Computed values

With DFT-r2SCAN, we obtain for Zr$_{8}$RhPd$_{3}$ (P4/mmm) a total e–ph coupling constant of 0.50, a relative contribution of the three lowest phonon branches to λ of 18 %, a superconducting critical temperature T$_{c}$ of 0.89 K, a superconducting critical temperature T$_{c}$ (anisotropic calculation) of 1.1 K, a McMillan T$_{c}$ of 1.0 K and a T$_{c}$^AD of 1.0 K.
Calculations on TiAsTe (Immm) with DFT-r2SCAN yield a total e–ph coupling constant of 0.11, a relative contribution of the three lowest phonon branches to λ of 22 %, a superconducting critical temperature T$_{c}$ of 0.00 K, a superconducting critical temperature T$_{c}$ (anisotropic calculation) of 0.00 K, an electronic specific heat coefficient γ including electron-phonon enhancement of 0.81 mJ/(K² mol of formula units) and a density of states at the Fermi level for both spins of 0.10 per eV per atom.
With DFT-r2SCAN, we obtain for Y$_{3}$Pd$_{5}$ (Cmcm) a total e–ph coupling constant of 0.21, a relative contribution of the three lowest phonon branches to λ of 23 %, a superconducting critical temperature T$_{c}$ of 0.00 K, a superconducting critical temperature T$_{c}$ (anisotropic calculation) of 0.00 K, an electronic specific heat coefficient γ including electron-phonon enhancement of 7.5 mJ/(K² mol of formula units) and a density of states at the Fermi level for both spins of 0.33 per eV per atom.
With DFT-r2SCAN, we obtain for TmAu$_{3}$Al$_{7}$ (R$\bar{3}$c) a total e–ph coupling constant of 0.22, a relative contribution of the three lowest phonon branches to λ of 11 %, a critical temperature for superconductivity with the 4f electrons treated as nonmagnetic of 0.00 K, a SC transition temperature including gap anisotropy in the absence of 4f moments of 0.00 K, an electronic specific heat coefficient γ including electron-phonon enhancement of 5.9 mJ/(K² mol of formula units) and a density of states at the Fermi level for both spins of 0.19 per eV per atom.
With DFT-r2SCAN, we obtain for Zr2ZnN (Cmcm) a total e–ph coupling constant of 0.64, a relative contribution of the three lowest phonon branches to λ of 34 %, a superconducting critical temperature T$_{c}$ of 3.3 K, a superconducting critical temperature T$_{c}$ (anisotropic calculation) of 3.7 K, a McMillan T$_{c}$ of 3.9 K and a T$_{c}$^AD of 4.1 K.
Calculations on Zr$_{6}$N (P$\bar{3}$1m) with DFT-r2SCAN yield a total e–ph coupling constant of 0.59, a relative contribution of the three lowest phonon branches to λ of 19 %, a superconducting critical temperature T$_{c}$ of 2.7 K, a superconducting critical temperature T$_{c}$ (anisotropic calculation) of 3.4 K, a McMillan T$_{c}$ of 3.0 K and a T$_{c}$^AD of 3.1 K.
With DFT-r2SCAN, we obtain for lanthanum monogermanide (Cmcm) a total e–ph coupling constant of 0.48, a relative contribution of the three lowest phonon branches to λ of 20 %, a superconducting critical temperature T$_{c}$ of 0.75 K, a superconducting critical temperature T$_{c}$ (anisotropic calculation) of 0.87 K, a McMillan T$_{c}$ of 0.85 K and a T$_{c}$^AD of 0.87 K.
With PBEsol + spin-orbit coupling, we obtain for hafnium(III) iodide (P6$_{3}$/mcm) a total e–ph coupling constant of 0.44, a relative contribution of the three lowest phonon branches to λ of 17 %, a superconducting critical temperature T$_{c}$ of 0.23 K, a superconducting critical temperature T$_{c}$ (anisotropic calculation) of 0.37 K, a McMillan T$_{c}$ of 0.26 K and a T$_{c}$^AD of 0.27 K.
Calculations on YbIn$_{2}$ (P6$_{3}$/mmc) with DFT-r2SCAN yield a total e–ph coupling constant of 0.09, a relative contribution of the three lowest phonon branches to λ of 23 %, a superconducting critical temperature T$_{c}$ of 0.00 K, a superconducting critical temperature T$_{c}$ (anisotropic calculation) of 0.00 K, an electronic specific heat coefficient γ including electron-phonon enhancement of 2.1 mJ/(K² mol of formula units) and a density of states at the Fermi level for both spins of 0.28 per eV per atom.
With DFT-r2SCAN, we obtain for YAlSi (Cmcm) a total e–ph coupling constant of 0.27, a relative contribution of the three lowest phonon branches to λ of 21 %, a superconducting critical temperature T$_{c}$ of 0.00 K, a superconducting critical temperature T$_{c}$ (anisotropic calculation) of 0.00 K, an electronic specific heat coefficient γ including electron-phonon enhancement of 2.5 mJ/(K² mol of formula units) and a density of states at the Fermi level for both spins of 0.28 per eV per atom.
With DFT-r2SCAN, we obtain for TbCoSi$_{2}$ (Cmcm) a total e–ph coupling constant of 0.48, a relative contribution of the three lowest phonon branches to λ of 26 %, a critical temperature for superconductivity with the 4f electrons treated as nonmagnetic of 1.1 K, a SC transition temperature including gap anisotropy in the absence of 4f moments of 1.2 K, a McMillan T$_{c}$ neglecting 4f magnetic moments of 1.3 K and a superconducting transition temperature from the Allen–Dynes equation without 4f moments of 1.3 K.
Calculations on calcium diantimonide (P2$_{1}$/m) with PBEsol + spin-orbit coupling yield a total e–ph coupling constant of 0.45, a relative contribution of the three lowest phonon branches to λ of 27 %, a superconducting critical temperature T$_{c}$ of 0.35 K, a superconducting critical temperature T$_{c}$ (anisotropic calculation) of 0.97 K, a McMillan T$_{c}$ of 0.41 K and a T$_{c}$^AD of 0.41 K. Experimentally, CaSb2 (P21/m) has an electron–phonon coupling constant of 0.458 (monoclinic, single crystal, by McMillan's formula, specific heat and Tc) and a superconducting temperature of 1.52 K (by heat capacity, on a single crystal).